BaAgP (P213) was studied in r²SCAN+rVV10, where its mean electron mass equals 0.61 electron masses.
cubic CaS (100) on top of rhombohedral RbLuS2 (10-11), coincidence cell 3 was studied in r²SCAN+rVV10, where its work of separation equals 0.321 J/m², its shortest distance across equals 2.93 Å and its interface dipole equals 1.19 eV.
Within r²SCAN + spin-orbit coupling, Fe3Pd (P4/mmm) is found to have an orbital moments (spins along [110], Pd) of 0.039 μB.
Within r²SCAN+rVV10, LaSb3Y2 (Immm) is found to have a states at the Fermi level per eV per atom of its element (La 5d) of 0.12, a states at the Fermi level per eV per atom of its element (La 4f) of 0.028, a states at the Fermi level per eV per atom of its element (Y 4d) of 0.11, a states at the Fermi level per eV per atom of its element (Sb 5s) of 0.00 and a states at the Fermi level per eV per atom of its element (Sb 5p) of 0.084.
A hole trapped by its own lattice distortion in C10H18N2O8Zn (P21/c) was studied in r²SCAN+rVV10, where its trapping energy equals 0.50 eV, its level above valence band equals 1.21 eV, its distortion energy equals 0.71 eV and its hopping barrier equals 0.50 eV.
Within r2SCAN meta-GGA, Cu3Mg2Pt4 (C2/m) is found to have a plasma frequency of 5.22 eV, a rms Fermi velocity of 6.96 ×10⁵ m/s, a resistivity times mean free path of 13.4 ×10⁻¹⁶ Ω m², a lowest plasma frequency of 4.91 eV, a highest plasma frequency of 5.74 eV and a resistivity times mean free path along best axis of 11.6 ×10⁻¹⁶ Ω m².
Au2IrMg5 (Pbam) was studied in r2SCAN meta-GGA, where its states at Fermi level with spin-orbit coupling equals 0.22 per eV per atom.
B2 RhSc was studied in r2SCAN meta-GGA, where its states at the Fermi level equals 0.27 per eV per atom.
amorphous Si78B22 oxynitride with 21% N was studied in r²SCAN+rVV10 (remark: a learned potential made the glass; the cells have voids), where its mean Born charge (B) equals 2.10 e, its mean Born charge (N) equals -1.94 e, its mean Born charge (O) equals -1.68 e and its mean Born charge (Si) equals 3.20 e.
Within r2SCAN meta-GGA, Ru3Si (Fm-3m) is found to have a net moment of 0.76 μB per atom.
Within r²SCAN shifted to the HSE06 gap, O13Sb6 (P21/m) is found to have an onset of direct absorption at 1 per μm of 3.80 eV, a calculated onset above band gap of 0.94 eV, an onset of direct absorption at 10 per μm of 4.17 eV, a direct absorption at 589 nm of 0.00 per μm and an efficiency of an ideal solar cell 0.5 μm thick by direct absorption of 0.5 %.
rocksaline MgMoN2 (+2.25% shear strain between [0001] and [11-20]) was studied in r2SCAN meta-GGA, where its lowest optical phonon at the zone centre (negative if imaginary) equals 122.5 cm⁻¹, its mean electronic relative permittivity equals 11.17 and its long-wavelength refractive index (mean over directions) equals 3.342.
CaCrO4 (Cmcm) was studied in r2SCAN meta-GGA, where its elastic constant (C11) equals 125 GPa, its elastic constant (C12) equals 24.1 GPa, its elastic constant (C13) equals 53.8 GPa, its elastic constant (C22) equals 49.1 GPa, its elastic constant (C23) equals 23.3 GPa and its elastic constant (C33) equals 80.6 GPa.
FeIr2Rh (C2/m) was studied in r2SCAN meta-GGA, where its nearest neighbours (Fe–Ir) equals 2.64 Å and its nearest neighbours (Rh–Ir) equals 2.68 Å.
Within r2SCAN meta-GGA, In2NbTi2 (C2/m) is found to have a volume of 19.1 Å³ per atom.
La on Mo's site in 2H-MoS2 (P63/mmc) was studied in r²SCAN+rVV10 with HSE06 band edges (remark: further charges may be stable), where its transition level above valence band (0/-1) equals 0.40 eV, its transition level below conduction band (0/-1) equals 1.08 eV, its transition level above valence band (-1/-2) equals 0.70 eV and its transition level below conduction band (-1/-2) equals 0.77 eV.
Within r2SCAN meta-GGA, sodium antimony disulfide (C2/m) is found to have a hole mass (along b) of 0.057 m_e, a hole mass (along c) of 0.57 m_e and a hole mass (normal to the bc plane) of 9.2 m_e.
Pt5Zn (P4/mmm) was studied in DFT (PBEsol), where its density of states within about 0.2 eV of the Fermi level equals 1.249 states/eV per atom, its shear modulus (Hill average) equals 68.28 GPa, its Young's modulus (Hill average) equals 188.2 GPa, its elastic constant C11 equals 403.4 GPa, its elastic constant C12 equals 160.2 GPa and its elastic constant C13 equals 218.3 GPa.
In the lab, CuLaO3 (P4/mmm) at ambient pressure shows a volume of 11.59 Å³/atom (diffraction). CuLaO3 (Pm-3m) (at 16 GPa) was studied in DFT-LDA, where its volume equals 10.3 Å³ per atom.
As measured, NaO2Rh (R-3m) has a band gap of 1.8 eV (298 K, UV-vis diffuse reflectance). O3-NaO2Rh was studied in HSE06 hybrid DFT, where its calculated least direct gap equals 3.34 eV and its calculated band gap with spin-orbit coupling equals 3.22 eV.
Ca2CoNiO12Si4 (C2) was studied in r²SCAN+U, where its bulk over shear modulus equals 1.83, its longitudinal sound speed equals 7.46 km/s, its transverse sound speed equals 4.19 km/s, its mean sound speed equals 4.67 km/s, its Debye temperature equals 624 K and its minimum lattice thermal conductivity equals 1.8 W/(m K).
HfMn3Rh4 (Im-3m) was studied in r2SCAN meta-GGA, where its mean Bader basin volume (Hf) equals 12.0 Å³, its mean Bader basin volume (Mn) equals 10.9 Å³ and its mean Bader basin volume (Rh) equals 18.4 Å³.
Within r2SCAN meta-GGA, Pd4Au4Sn (I4/mmm) is found to have a mean interband ε2 from 800 to 2500 nm of 39.
Sc2IrPdIn4 (Amm2) was studied in r2SCAN meta-GGA, where its interband ε2 (3 eV) equals 15 and its interband ε2 (5 eV) equals 7.9.
Within r²SCAN+rVV10 shifted to the HSE06 gap, C8H20Cl4N2Pb (P21/c) is found to have a refractive index at long wavelengths of 1.74, an electronic permittivity of 3.01, a refractive index at 589 nm of 1.77, a birefringence at long wavelengths of 0.025, a birefringence at 589 nm of 0.033 and a Abbe number of 27.
Pd4SnTe5 (C2/m) was studied in r²SCAN+rVV10, where its nearest neighbours (Pd–Te) equals 2.65 Å and its nearest neighbours (Pd–Sn) equals 2.71 Å.
Experiment gives Li3PO4 (phase not stated) a formation enthalpy of -2095.8 kJ/mol (298.15 K). Li3PO4 (I-42m) was studied in SCAN+rVV10, where its energy of formation equals -2.69 eV per atom.
monoclinic Al2O3 (100) on top of cubic RbCl (100) was studied in r²SCAN+rVV10, where its work of separation equals 0.286 J/m², its shortest distance across equals 2.55 Å and its interface dipole equals 0.487 eV.
Within r2SCAN meta-GGA, Au11GaLa (C2/m) is found to have an interband ε2 (0.5 eV) of 108, an interband ε2 (0.75 eV) of 70, an interband ε2 (1 eV) of 47, an interband ε2 (1.25 eV) of 34, an interband ε2 (1.5 eV) of 22 and an interband ε2 (2 eV) of 14.
B7AsO12 (P-1) was studied in HSE06 hybrid DFT, where its calculated least direct gap equals 6.73 eV.
BaPt2Zn4 (P42/mnm) was studied in r2SCAN meta-GGA, where its interband ε2 (3 eV) equals 12 and its interband ε2 (5 eV) equals 5.2.
Within r2SCAN meta-GGA, Ge2La3Ni (Pnma) is found to have a density of 6.52 g/cm³, an energy above competing phases of 2 meV/atom, a cohesive energy of 4.85 eV/atom and a states at Fermi level of 0.37 per eV per atom.